Crystal; Symmetry; Method; Pressure coefficient of the highest-frequency mode [cm-1/GPa]; Grüneisen constant of the highest-frequency vibration; Smallest Gruneisen parameter of phonon modes at 50 cm-1 and above; Bulk modulus of elasticity [GPa]; experimental value
CoB; Pnma; r2SCAN; 3.1; 1.35; 1.06; 324; -
Ti3AlC; Pm-3m; r2SCAN; 6.6; 1.55; 1.12; 162; bulk modulus 140.4 GPa (powder)
CaZn2Al2; I4/mmm; r2SCAN; 8.0; 1.98; 1.3; 69; -
thiospinel MnSc2S4; -; r2SCAN; 7.3; 1.54; -1.0; 76; -